## AsCeOZn [P4/nmm, #129]
r2SCAN results
saturation magnetization: 0.16 T
P(EF): 90 %

## SSb2Se2 [R-3m, #166]
r²SCAN+D4 results
theoretical smallest direct band-gap energy Eg,dir: 0.19 eV
lab value: SSb2Se2 (alloy, Pnma): band gap 1.25 eV (nanostructure, optical absorption)

## Al2O7SiSr2 [P2_1, #4]
derived from the RPA on the volume (on r²SCAN's orbitals) results
ρ_RPA: 3.777 g cm⁻³

## Ni2RhSb [C2/m, #12]
r2SCAN results
enthalpy of formation: -0.16 eV atom⁻¹

## P2S3SbSc6 [C2/m, #12]
r2SCAN results
N(EF): 0.37 per eV per atom

## CaF8Sb2 [C2, #5]
r²SCAN+rVV10 results
enthalpy of formation: -2.95 eV atom⁻¹

## As4CdMgSn2 [I-4, #82], Mg_Sn, site 2b at 0 0 0.5
r²SCAN+rVV10 with HSE06 band edges results
remark: further charges may be stable
trap level Et − Ev (0/−1): 0.04 eV
trap depth Ec − Et (0/−1): 0.80 eV
trap level Et − Ev (−1/−2): 0.30 eV
trap depth Ec − Et (−1/−2): 0.54 eV

## CdSe/CdSTe (Te fraction 0.625) interface (substrate: GaSb(001))
HSE06 + SOC results
CBO (CdS0.375Te0.625 relative to CdSe): 0.330 eV
VBO (CdSe relative to CdS0.375Te0.625): -0.606 eV
theoretical Eg(CdSe): 1.388 eV
theoretical Eg(CdS0.375Te0.625): 1.112 eV

## CoMo2S4 [C2/c]
HSE06 results
theoretical smallest direct band-gap energy Eg,dir: 1.02 eV

## ZnFeRhO4 [Imma]
r²SCAN + SOC results
Rh orbital moment for magnetization along [014]: 0.003 μ_B
m_orb(Rh) for M ∥ a: 0.001 μ_B

## tetragonal V8N(100)/cubic GaSb(110)
r²SCAN+rVV10 results
shortest interatomic distance across the interface: 2.44 Å
dipole-induced potential shift at the interface: 0.548 eV

## GeNiTi [Pnma, #62]
r²SCAN + SOC results
remark: The undoped crystal's own electrons and holes change the coefficient by 10 μV/K or more up to 10²¹ per cm³ at 300 K, up to 10²¹ at 600 K and up to 10²¹ at 900 K, and the second set's often at heavier doping and lower temperature too. Those values, of which some even have their sign reversed, hang on the overlap, and on giving electrons and holes the same relaxation time. HSE06 gives these bands no gap
ratio of a-axis electrical conductivity to relaxation time at room temperature without doping: 11 ×10¹⁸ per Ω m s
ratio of a-axis electrical conductivity to relaxation time at 600 K without doping: 13 ×10¹⁸ per Ω m s
ratio of a-axis electrical conductivity to relaxation time at 900 K without doping: 18 ×10¹⁸ per Ω m s
intrinsic electrical conductivity in the b direction divided by the relaxation time at room temperature: 28 ×10¹⁸ per Ω m s
intrinsic electrical conductivity in the b direction divided by the relaxation time at 600 K: 34 ×10¹⁸ per Ω m s
intrinsic electrical conductivity in the b direction divided by the relaxation time at 900 K: 42 ×10¹⁸ per Ω m s